Calculated properties

L21 Ni₂NbSn by r2SCAN meta-GGA => theoretical bandgap energy 0.00 eV [observed: band gap 0 eV (a metal, no gap)]